formula	space group	functional	linear CTE α_avg (300 K) [×10⁻⁶ K⁻¹]	heat-capacity-weighted average of the mode Grüneisen parameters at 300 K	molar heat capacity at constant pressure and 300 K [J/(mol K)]	298.15 K entropy [J/(mol K)]	measured
cubic LaPb3	No. 221	PBEsol	17.38	2.016	103.52	215.88	linear thermal expansion coefficient = 17.7 10⁻⁶/K (298 K, thermal expansion measured between 77 and 900 K)
rock-salt caesium fluoride (CsF)	No. 225	PBEsol	35.11	1.790	51.36	92.56	linear thermal expansion coefficient = 31.7 10⁻⁶/K (B1, 303 to 348 K), Grüneisen parameter = 1.49 (298.15 K, thermodynamic), heat capacity = 51.1 J/(mol K) (298 K), standard entropy = 93 J/(mol K) (298 K)
cubic BaSr3	No. 225	PBEsol	23.75	1.043	105.00	227.24	-
c-boron monoarsenide (BAs)	-	PET-OMAD-S (machine-learned potential)	3.939	0.749	34.82	33.00	linear thermal expansion coefficient = 4.2 10⁻⁶/K (cubic), Grüneisen parameter = 0.82 (295 K, from measured expansion), heat capacity = 31.4 J/(mol K) (zincblende, 300 K), standard entropy = 31.5 J/(mol K) (298 K)
cubic MgZn3O4	No. 221	PET-OMAD-S (machine-learned potential)	16.47	2.392	173.28	170.80	-
NaCl-type potassium iodide (KI)	-	PBEsol	40.12	1.591	52.08	106.02	linear thermal expansion coefficient = 40.2 10⁻⁶/K (293 K), Grüneisen parameter = 1.439 (rock salt, single crystal, 295 K, ultrasonic pulse), heat capacity = 52.93 J/(mol K) (298 K), standard entropy = 106.32 J/(mol K) (298.15 K)
cubic Be3HgTe4	No. 215	PET-OMAD-S (machine-learned potential)	9.546	1.067	177.92	266.64	-
L12 AgPt3	-	PBEsol	9.347	2.522	100.76	157.32	-
tetragonal KMgSb	No. 129	PET-OMAD-S (machine-learned potential)	26.08	1.396	74.25	119.49	-
monoclinic Na2In2SeS3	No. 8	PET-OMAD-S (machine-learned potential)	21.21	1.585	194.64	278.24	-
rock-salt strontium monoxide (SrO)	No. 225	LDA	11.27	1.558	45.30	53.22	linear thermal expansion coefficient = 13.9 10⁻⁶/K (293 to 1473 K), Grüneisen parameter = 1.68 (rock-salt, thermodynamic, from thermal expansion, compressibility and specific heat), heat capacity = 45 J/(mol K) (298.15 K, evaluated compilation), standard entropy = 54.4 J/(mol K) (298 K)
rock-salt titanium(III) nitride (TiN)	-	PET-OMAD-S (machine-learned potential)	5.709	1.477	36.92	30.80	linear thermal expansion coefficient = 9.4 10⁻⁶/K (B1-NaCl), heat capacity = 37.1 J/(mol K) (298.15 K), standard entropy = 30 J/(mol K) (cubic, 298 K)